| Formula | Symmetry | Case | Method | Mean atomic volume [Å³/atom] | experiment |
|---|---|---|---|---|---|
| LuSc$_2$Ga$_2$N$_5$ | R-3m | - | r²SCAN | 11.0 | - |
| WMoRu6 | P-3m1 | - | GGA-PBEsol | 13.8 | - |
| BaNiF$_5$ | Immm | - | r2SCAN+U | 13.4 | - |
| SbSOF$_9$ | Pnma | - | r2SCAN+rVV10 | 14.6 | - |
| HgMg$_4$SSe$_4$ | R3m | - | HSE | 26.2 | - |
| Y$_6$LaSbO$_{12}$ | R-3 | - | r²SCAN | 15.5 | - |
| Pb$_6$S$_5$Te | C2/m | - | B1WC | 26.8 | - |
| Zn2Hg2SSe3 | P3m1 | +1.6% biaxial strain in the (0001) plane | GAM | 28.2 | - |
| α-quartz GeO$_2$ | P3$_1$21 | ε_[1-100] = +0.75%, uniaxial | rigid-ion Morse (force field) | 16.8 | unstrained GeO2 (P3221): volume 13.53 Å³/atom (diffraction) |
| Zr$_2$PdPt$_3$Al$_2$ | P3m1 | - | MACE-MPA-0 (machine-learned potential) | 17.4 | - |
| orthorhombic BiCrO$_3$ | - | - | r2SCAN+U | 11.7 | BiCrO3 (C2/c): volume 11.77 Å³/atom (50 K, diffraction) |
| MgZnPt3Si | R3m | - | GGA-PBEsol | 15.5 | - |